Calculations on Mg7Ba3Ge4 (space group C2/m) with r²SCAN yield an average Bader volume per Ba atom of 28.5 Å3, an average Bader volume per Mg atom of 13.2 Å3 and an average Bader volume per Ge atom of 46.9 Å3.
Calculations on SnZnAgNaS4 (space group I-4) with r²SCAN yield a volume of 24 Å³ per atom.
Calculations on the Heusler AlZrCu2 (1 1 0) surface (space group Fm-3m) (terminated by AlZrCu2 over AlZrCu2) with r²SCAN yield a WF of 4.4 eV.
With r²SCAN, we obtain for Al2InScO6 (space group P2_1/m) a heat of formation of -3.0 eV per atom.
With r²SCAN+rVV10, we obtain for Ba3TeS2 (space group P-3m1) (remark: without LO-TO splitting) a highest-frequency Γ mode without LO–TO splitting of 225 1/cm.
Calculations on rutile-type silicon(IV) oxide with MACE-MPA-0 (machine-learned potential) yield a volume of 8 Å³ per atom. As measured, it has a volume of 7.75 Å³/atom (diffraction).
Calculations on Ba2VO4 (space group Pnma) with r²SCAN+U yield an average Ba Bader charge of 1.58 e, an average V Bader charge of 2.01 e and an average O Bader charge of -1.29 e.
With r²SCAN and HSE06, we obtain for double perovskite IrNd2LiO6 a frequency of the highest polar LO mode of 703 1/cm.
Calculations on Ba substituting for Au in AuK5P2 (space group P6_3/mmc) (in the growth that favours it most) with r²SCAN+rVV10 with HSE06 band edges (remark: further charges may be stable) yield a charge-state +1 formation energy (E_F at the VB maximum) of 0.95 eV.
With r²SCAN+rVV10, we obtain for AlGaMgTe4 (space group I-4) an E above hull of 0.0 meV atom⁻¹, a crystal binding energy relative to isolated atoms of 3.29 eV per atom, a theoretical density of 4.68 g/cc and a formation enthalpy with spin-orbit coupling of -0.621 eV per atom.
Calculations on Tl2CrO4 (space group C2/m) with r²SCAN yield an RMS atomic displacement (O, a axis, 298 K) of 0.188 Å, an rms displacement of O along the b axis at 298 K of 0.184 Å and a u_rms of O along c at 298 K of 0.193 Å.
With r²SCAN with the gap of G₀W₀@r²SCAN, with independent particles, we obtain for Ca3Zn4ON4 (space group R-3m) (gap: G0W0, wavelength: 193, period: 100, width: 30, height: 150) a film RI at 193 nm of 2.32 and an imaginary refractive index k of the film at 193 nm of 1.21.
With PBEsol+DMFT at 600 K with a fixed double counting, we obtain for Ga3PdCo (space group P3m1) (double counting: fixed, bands: pbesol, kelvin: 600) a smaller of the magnetic-ion shares of the valence and conduction band edge states in DMFT, taken as 0 when no gap exists or a wide band sets it of 0.00 %.
With r²SCAN+rVV10, we obtain for NbBiO5 (space group P3_1) (remark: the magnetic order is undecided) a largest site-resolved magnetic moment of 0.58 μB, a net magnetization of 0.04 T and an energy advantage of parallel spin alignment over the best alternative arrangement of 0.0 meV per magnetic atom.
With r²SCAN, we obtain for ordered In0.5Ga0.25Al0.25As (space group Cm) a calculated E_gap of 0.6 eV.
With LDA, we obtain for wurtz-kesterite SnCoLi2S4 a highest spin magnetic moment among all atomic sites of 2.243 μB.
Calculations on B2 YZn (space group Pm-3m) with r²SCAN yield a superconducting gap parameter Δ of 0.21 meV, a relative variation of the superconducting energy gap Δ of 56 %, a London penetration depth λ_L of 54 nm, a SC coherence length (ξ) of 290 nm, a Sommerfeld constant γ including the electron-phonon factor (1 + λ) of 6.7 mJ/(K² mol of formula units) and a density of states at the Fermi level for both spins of 0.92 per eV per atom.
Calculations on La4AsPTe2 (space group Pmm2) (-1% biaxial strain in the (001) plane) with r²SCAN yield a volume of 31 Å³ per atom.
Calculations on C24H40CoN2Si2 (space group P-1) with r²SCAN+rVV10 yield a net magnetization of 0.019 T.
Calculations on In2MnSe3S (space group P1) (at 600 K) with r²SCAN+rVV10 yield a cubic anharmonic force as a percentage of the harmonic force at classical thermal displacements of 29, a Γ_4ph as a percentage of Γ_total for heat-carrying phonons of 20 and a tunnelling contribution as a percentage of thermal conductivity of 5.
Calculations on Pr substituting for In in ordered In0.25Ga1.75O3 (space group P-1) (in the growth that favours it most) with r²SCAN with HSE06 band edges yield a charge-state 0 formation energy (E_F at the VB maximum) of 1.50 eV.
Calculations on Fd-3m Ge(111) on P-3m1 La2O3(01-11), fit 2 with r²SCAN+rVV10 yield a W_sep of 1.50 J m-2, a shortest nearest-neighbor distance across the interface of 1.87 Å and an interfacial dipole of 2.28 eV.
Calculations on molybdenum(III) sulfide (space group P2_1/m) (+1% uniaxial strain along [010]) with PBEsol yield a volume of 16 Å³ per atom. Experiment gives unstrained Mo2S3 (P21/m) a volume of 16.48 Å³/atom (diffraction).
Calculations on AlCuCo (space group P2_1/m) with HSE06 yield a calculated E_gap of 0.0 eV.
With r²SCAN+rVV10, we obtain for TbRb2SbTe4 (space group P2/m) (remark: 4f levels left out) an E above hull of 3 meV atom⁻¹ and a theoretical density of 5.40 g/cc.
With r²SCAN, we obtain for Bi3AgS5 (space group C2/m) a calculated max. energy gap near E_F of 0.784 eV and a calculated E_gap (HOMO-LUMO) of 0.784 eV. When Bi3AgS5 (C2/m) is measured, the band gap is 0.6 eV (polycrystal, 295 K, diffuse reflectance absorption edge).
With r²SCAN+U, we obtain for FeMn2BaSi2O9 (space group C2) an incompressibility of 112 GPa.
With r²SCAN, we obtain for Ca6Si2Bi (space group Immm) an ω_p of 0.91 eV, an rms Fermi velocity ⟨v_F²⟩^(1/2) of 1.74 ×10⁵ m/s, an electrical resistivity times electron MFP of 112 ×10⁻¹⁶ Ω m², a plasma frequency along the direction where it is lowest of 0.86 eV, a maximum Drude plasma frequency of 0.94 eV and a ρλ product along the best axis of 106 ×10⁻¹⁶ Ω m².
With PBEsol, we obtain for Ti2Ba3S7 (space group I4/mmm) a volume of 23 Å³ per atom.
Calculations on HfB2O5 (space group P2_1/c) with r²SCAN yield an incompressibility of 240 GPa. Experiment gives HfB2O5 (P21/c) a bulk modulus of 223 GPa (single crystal, synchrotron single-crystal X-ray diffraction in a diamond anvil cell).
Calculations on holes in dysprosium orthovanadate (space group I4_1/amd) with r²SCAN + SOC yield a thermoelectric power at 600 K and a carrier density of 1e+18 cm⁻³ of 830 uV/K, a thermoelectric power at 600 K and a carrier density of 1e+19 cm⁻³ of 632 uV/K, a thermoelectric power at 600 K and a carrier density of 1e+20 cm⁻³ of 434 uV/K and a thermoelectric power at 600 K and a carrier density of 1e+21 cm⁻³ of 244 uV/K.
Calculations on the (001) surface of ε-Ag3Sn (space group Pmmn) (slab: large) with RPBE yield a ΔE_COOH* (RPBE) of 0.15 eV, a ΔE_HCOO* (RPBE) of -0.66 eV and a ΔE_COOH* − ΔE_HCOO* calculated with RPBE of 0.81 eV.